Simulation summary

compound, space group, case, theory, remark, result, observed
RbAuH4, "C2/c, monoclinic", -, DFT (r2SCAN), -, pressure derivative of the band gap -134 meV/GPa; calculated derivative of the band gap with respect to ln V 1.46 eV; calculated V(∂E_g^dir/∂V) 0.74 eV; bulk modulus under hydrostatic loading 10.9 GPa, -
TiTaNb2, "P4/mmm, tetragonal", -, DFT (r2SCAN), -, worst-axis resistivity scaling figure of merit ρ_0 × λ 5.46 ×10⁻¹⁶ Ω m², -
PbMgCoF6, P-31c, -, r²SCAN+U, -, 300 K effective density of valence-band states N_V 1.9e+20 cm^-3; E(VB) − E(VB−1) in the spin channel of the valence-band maximum 0.05 eV; splitting between the highest spin-up and highest spin-down valence states 0.54 eV, -
Mg2Rh2Ge3, "C2/m, monoclinic", -, DFT (r2SCAN), -, C_abs/V of a small sphere in water (400–700 nm) 16 μm²/μm³; C_abs/V of a small sphere in water (700–1350 nm) 7.4 μm²/μm³, -
C16H9ClO4, "P-1, triclinic", -, hybrid DFT (HSE06), -, calculated minimum direct energy gap 3.70 eV; calculated band gap with SOC 3.70 eV, -
NbWGa, "I4mm, tetragonal", -, DFT (PBEsol), -, R(589 nm) 50.06 %; refractive index n (λ = 589 nm) 3.953; refractive index n (λ = 193 nm) 1.711; extinction coefficient at 193 nm 3.005, -
GeO2, -, "La migration by the vacancy mechanism, rutile, on Ge's site, paired with a vacancy of Ge, charge -5", RPA+ on r²SCAN's orbitals, this method missed its lab check, migration energy E_m parallel to [0 0 1] 2.70 eV, -
argyrodite-type Ag7AsS6, -, -, vdW-DF-cx, -, lattice parameter along the a axis 10.368 Å, a = 10.475 Å (diffraction)
Mg2VO3, P-3m1, at 600 K, r²SCAN+U, -, lattice contribution to the thermal conductivity parallel to a 15 W/mK; b-axis lattice thermal conductivity 15 W/mK; LTC along the c-axis 11 W/mK, -
Ti4ZnC2, "Cmcm, orthorhombic", -, DFT (r2SCAN), -, bulk modulus 174 GPa, -
Ba2CeSnS6, "P21/c, monoclinic", -, r²SCAN+rVV10, -, principal EFG component V_zz at the Ba site -4.17 ×10²¹ V/m²; asymmetry parameter η of the Ba EFG tensor 0.85; Ba quadrupolar coupling constant C_Q (absolute value) 23.8 MHz; highest pure quadrupole resonance frequency of barium 13.2 MHz; principal EFG component V_zz at the Ce site 1.37 ×10²¹ V/m²; asymmetry parameter η of the Ce EFG tensor 0.26, -
ZrVO4, "I41md, tetragonal", -, r²SCAN+U, -, calculated E_g 0.59 eV, -
InCr2VO6, "R3, rhombohedral", -, r²SCAN+U, -, maximum spin moment within an atomic sphere 2.45 Bohr magnetons, -
Ag2S, "P212121, orthorhombic", -, hybrid DFT (HSE06), -, formation enthalpy -0.11 eV/atom, Ag2S (α): formation enthalpy = -32.6 kJ/mol (298.15 K)
CuMgCoF6, "C2/c, monoclinic", calculated at 600 K, r²SCAN+U, -, "lattice thermal conductivity along the a axis within a single 100 nm grain 2.2 W/mK; single-grain lattice thermal conductivity κ_l (b axis, 100 nm grain) 1.9 W/mK; single-grain lattice thermal conductivity κ_l (c axis, 100 nm grain) 1.6 W/mK", -
TaHfInC, P-3m1, -, MACE-MPA-0 (machine-learned potential), -, G_Hill 92.39 GPa; Hill Young's modulus E_H 233.0 GPa; second-order elastic constant C11 299.4 GPa; second-order elastic constant C12 101.2 GPa; second-order elastic constant C13 97.28 GPa; second-order elastic constant C33 275.0 GPa, -
Ge in place of Al or Ga at the interface of Al0.25Ga0.75N on GaN(0001), -, 2.85×10¹⁴ per cm², DFT (r2SCAN), -, "E(Ga site, bulk GaN) − E(main interface site) -0.04 eV; E(Ga site, 5th atomic layer of GaN) − E(main interface site) -0.02 eV; relative energy (substituting for Ga in atomic layer 3 of GaN, vs. main interface site) 0.00 eV; site energy w.r.t. the main interface site (substituting for Ga, 1st GaN atomic layer) 0.02 eV; energy at the Al site in the second atomic layer of Al0.25Ga0.75N relative to the main interface site 0.02 eV; E(Ga site, bulk Al0.25Ga0.75N) − E(main interface site) 0.15 eV", -
MgAg2GeS4, Pmn21, "Sb substituting for Ge, 1 in 4", DFT (r2SCAN), -, lattice parameter along the a axis 7.823 Å; lattice parameter b 7.103 Å; cell length c 6.594 Å; average bond length at the dopant site (4 nearest neighbors) 2.500 Å; relative change in mean atomic volume 2.418 %, -
VMo2NiP4, "P-3m1, trigonal", -, DFT (r2SCAN), -, V 3d partial density of states at the Fermi level per eV per V atom 1.13; Mo 4d partial density of states at the Fermi level per eV per Mo atom 0.45; Ni 3d partial density of states at the Fermi level per eV per Ni atom 0.21; P 3p partial density of states at the Fermi level per eV per P atom 0.083, -
Ga8Ge2As8H9Cl8F, "P3m1, trigonal", -, r²SCAN+rVV10, -, net magnetic moment μ 0.00 μB per atom, -
Sn3MoF9, "Cc, monoclinic", -, r²SCAN+U, -, calculated V(∂E_g^dir/∂V) 1.76 eV; d ln μ/d ln V of the magnetic moment μ 0.00; bulk modulus under hydrostatic loading 13.0 GPa, -
C3I3As3, "R-3c, rhombohedral", at 3 gigapascals, r²SCAN+rVV10, -, average electron effective mass 0.57 m_e, -
SeF, "P1, triclinic", -, r²SCAN+rVV10, -, hull distance 38 meV/atom; E_coh per atom 2.90 eV/atom; crystal density 4.13 g/cm^3, -
Sr2YGaS5, Cmc21, at 300 K, DFT (r2SCAN), -, median mean free path of heat-carrying phonons 22 nm; median velocity of the phonons responsible for heat conduction 2.3 km/s; median relaxation time τ of the heat carriers 8.9 ps, -
ordered BaHf0.5Zr0.5O3, "Fm-3m, cubic", -, DFT (r2SCAN), -, "B/G ratio 1.60; speed of sound (longitudinal) 6.52 km/s; shear sound velocity 3.81 km/s; Debye-averaged speed of sound 4.22 km/s; Debye temp. 513 K; κ_L,min 1.3 W/mK", -
Zr4CuN2, Cmcm, interstitial P, DFT (r2SCAN), "with one N atom pushed out of its site, with the framework broken", binding energy E_b of one inserted P atom -0.43 eV, -
SnTe, "Pnma, orthorhombic", calculated at 300 K, r²SCAN+rVV10, -, force from third-order IFCs as % of that from second-order IFCs at classical thermal displacements 24; 4ph percentage of the scattering rate of heat-carrying modes 24; percent of lattice heat conduction due to interband phonon tunneling 4, -
BaTlBi, "P3m1, trigonal", -, r²SCAN+rVV10, -, ΔE(VB1–VB2) 0.82 eV, -
LaRhSn, P-62m, -, DFT (r2SCAN), -, position of the reflectivity dip 660 nm; R at the reflectance dip 47 %, -
YPtSb, "F-43m, cubic", valence-band holes, HSE06 with spin–orbit coupling, -, 600 K Seebeck coefficient when doped to 1e+18 carriers per cubic centimeter 439 μV K⁻¹; 600 K Seebeck coefficient when doped to 1e+19 carriers per cubic centimeter 254 μV K⁻¹; 600 K Seebeck coefficient when doped to 1e+20 carriers per cubic centimeter 100 μV K⁻¹, -
double perovskite NaGdMgWO6, -, -, DFT (r2SCAN), -, Gd quadrupolar coupling constant C_Q (absolute value) 352 MHz; highest pure quadrupole resonance frequency of gadolinium 176 MHz; principal EFG component V_zz at the Mg site 0.22 ×10²¹ V/m²; asymmetry parameter η of the Mg EFG tensor 0.66; Mg quadrupolar coupling constant C_Q (absolute value) 1.04 MHz; highest pure quadrupole resonance frequency of magnesium 0.291 MHz, -
CuNi2Ge4O12, "P-1, triclinic", -, r²SCAN+U, -, maximum spin moment within an atomic sphere 1.43 Bohr magnetons, -